First-principles data

r2SCAN+rVV10 predicts that Zn3CoTe5 (P21, #4) has a magnetic moment per atom of 0.0 μ_B/atom.

r²SCAN predicts that Sc2Ni2Pd (P4/mbm, #127) has a plasma energy ħω_p of 4.06 eV, a √⟨v_F²⟩ of 4.30 ×10⁵ m/s, a ρ0 × λ of 13.6 ×10⁻¹⁶ Ω m², a minimum plasma energy ħω_p of 3.93 eV, a maximum plasma energy ħω_p of 4.30 eV and a resistivity–mean free path product along the best axis of 13.1 ×10⁻¹⁶ Ω m².

a hybrid's calculation of manganese's light (HSE06 ΔSCF on r2SCAN+U's structure, scaled to measurement) predicts that cadmium pyroborate (P-1, #2) has a Mn²⁺ emission energy of 2.04 eV.

r²SCAN predicts that Na2PdNpO6 (R-3, #148) has a n(Pd 4d) per atom summed over filled states of 7.8, a centroid of the occupied Pd 4d PDOS (E_VBM = 0) of -3.78 eV, a n(Np 6d) per atom summed over filled states of 1.7, a centroid of the occupied Np 6d PDOS (E_VBM = 0) of -3.59 eV, a n(Np 5f) per atom summed over filled states of 3.7 and a centroid of the occupied Np 5f PDOS (E_VBM = 0) of -1.63 eV.

r2SCAN and PBEsol+U predicts that Zn2MnSe3 (Cc, #9) (remark: signs depend on the cell's orientation) has a piezoelectric strain constant d11 of -0.6 pC/N, a piezoelectric strain constant d12 of 0.6 pC/N, a piezoelectric strain constant d13 of -0.1 pC/N, a piezoelectric strain constant d15 of -0.2 pC/N, a piezoelectric strain constant d24 of 0.2 pC/N and a piezoelectric strain constant d26 of 1.1 pC/N.

r2SCAN with HSE06 band edges gives silicon on the nitrogen site (Si_N) in chalcopyrite beryllium silicon nitride a PL FWHM (300 K, hole capture, initial charge -1) of 0.60 eV.

Experimentally, TaSe2 (P63/mmc) has a volume of 21.75 Å³/atom (diffraction). r2SCAN+rVV10 gives tantalum diselenide (R-3m, #166) an average volume per atom of 22 Å^3/atom.

r2SCAN+U gives CrGeVO6 (P42nm) an AFM–PM transition temperature TN of 13 K, a mean-field ordering temperature of 17 K, an asymptotic Curie temperature of 0.75 K, a magnon band width of 3.6 meV, a spin-wave velocity vsw (maximum) of 1.4 km s⁻¹ and a min. magnon speed of 0.79 km s⁻¹.

r2SCAN+rVV10 gives La5Sb3Br (P63/mcm) a modulus of rigidity (G) of 37.8 GPa, an elastic modulus of 94.5 GPa, a Poisson's ratio of 0.25, a ρ of 6.96 g/cm^3, a bulk modulus of elasticity of 62.7 GPa and a universal elastic anisotropy index of 0.05.

r2SCAN+rVV10 predicts that PdIn10S10 (Pbam, #55) has an energy offset between the first and second valence bands of 0.00 eV.

r²SCAN predicts that Au3Sb (Pnma) has a reflectance at 450 nm of 66 %, a reflectance at 550 nm of 70 %, a reflectance at 633 nm of 73 % and a reflectance at 650 nm of 73 %.

r2SCAN+rVV10 gives Ca2La3Sb3 (P63/mcm, #193) a magnitude of the La quadrupole coupling constant of 32.6 MHz, a highest NQR transition frequency for La of 6.87 MHz, an antimony electric field gradient (Vzz) of -8.99 ×10²¹ V/m², a Sb-site field-gradient asymmetry parameter of 0.64, a magnitude of the Sb quadrupole coupling constant of 118 MHz and a highest NQR transition frequency for Sb of 33.1 MHz.